Calculated properties

According to r²SCAN+rVV10, As₄IKO₆ in P6/mmm has an electron effective mass in the ab plane of 0.55 m_0 and a m_e*[001] of 1.1 m_0. According to HSE06 hybrid DFT, a v_Hf center in β-HfMo₂O₈ has a (1+/0) charge transition level above the VBM of 1.50 eV, a (1+/0) charge transition level below the CBM of 2.88 eV, a (0/1−) charge transition level above the VBM of 1.79 eV, a (0/1−) charge transition level below the CBM of 2.58 eV, a (1−/4−) charge transition level above the VBM of 2.27 eV and a (1−/4−) charge transition level below the CBM of 2.11 eV. At the r²SCAN+D3(BJ) level, gamma′-GaSe (-3% (0001) biaxial strain) shows a calculated band gap E_g of 1.73 eV. As measured, unstrained GaSe (2H epsilon layered hexagonal, P-6m2) has a band gap of 1.96 eV (300 K, photoconductivity spectroscopy). At the r2SCAN meta-GGA level, Co₃Ge₄NiY₂ in P4̄m2 shows a total magnetic moment per atom of 0.00 Bohr magnetons per atom. At the r²SCAN+SOC level, a (110) film of PtCuAl (about 8 Å thick) shows a calculated band gap E_g of 0.00 eV. According to r2SCAN meta-GGA, Hf₂PdZn₆ in P3̄m1 has a ρλ product along the least favorable axis of 20.3 ×10⁻¹⁶ Ω m². At the r2SCAN meta-GGA level, AgORb₃ in Pm3̄m shows a density of 3.63 g/cm^3, an energy above the convex hull of competing phases of 74 meV/atom and an atomisation energy per atom of 2.17 eV atom⁻¹. According to r²SCAN+rVV10, C24H30Fe4O14 in P-1 has a m_e* along a of 2.8 m_0. According to r2SCAN meta-GGA, MAB phase Mn2AlB2 in Cmmm has a mean vibrational wavenumber of the Mn sublattice of 244 cm⁻¹, a mean vibrational wavenumber of the Al sublattice of 302 cm⁻¹ and a mean vibrational wavenumber of the B sublattice of 593 cm⁻¹. At the r²SCAN + SOC level, As₄Ca₃Ge₂ in P2₁/c (remark: The undoped crystal's own electrons and holes change the coefficient by 10 μV/K or more up to 10¹⁸ per cm³ at 900 K, and the second set's often at heavier doping and lower temperature too. Those values hang on the gap, and on giving electrons and holes the same relaxation time. r2SCAN usually makes a gap too narrow. In the DFT code and without spin-orbit coupling, HSE06 gives these bands a gap of 1.22 eV) shows a thermopower S (undoped, best-conducting direction, 600 K) of -305 μV/K, a thermopower S (undoped, best-conducting direction, 900 K) of -303 μV/K, a thermopower S at 600 K (undoped, direction of second-highest electrical conductivity) of -78 μV/K, a thermopower S at 900 K (undoped, direction of second-highest electrical conductivity) of -17 μV/K, a Seebeck coeff. (intrinsic, 3rd most conductive direction, 600 K) of 378 μV/K and a Seebeck coeff. (intrinsic, 3rd most conductive direction, 900 K) of 156 μV/K. At the r2SCAN meta-GGA level, NNa₉Te₃ in Pm3̄m shows a calculated band gap E_g of 1.19 eV. According to HSE06 hybrid DFT, K₄Pt₂SeTe₃ in Cm (+0.8% (100) biaxial strain) has a calculated smallest valence-to-conduction band gap at the same k-point of 1.997 eV. According to GGA-PBEsol, Te in Pm3̄m (at 1.5 GPa) (remark: doubtful) has an electron-phonon coupling parameter of 0.902 and an electron mean free path at 300 K of 6.145 nm. At the r2SCAN meta-GGA level, X2-Y2SiO5 in C2/c shows a phonon thermal conductivity κ_ph in the direction where it is highest, from the Boltzmann equation with r2SCAN at 300 K of 3.95 W m-1 K-1. At the GGA-PBEsol level, a (100) thin film of Pt₇Rh₃ (~14 Å thick ({110} of the parent cubic lattice), outermost Pt replaced by Au) shows a DOS near E_F (about ±0.2 eV) of 1.760 states/eV per atom. At the r2SCAN meta-GGA level, Ba₂Ir₃O₁₂Pd in R3̄m shows an EFG V_zz (Ba) of 1.26 ×10²¹ V/m², a η_Q(Ba) of 0.38, an absolute value of eQV_zz/h at the barium nucleus of 7.21 MHz and a highest Ba NQR frequency of 3.69 MHz.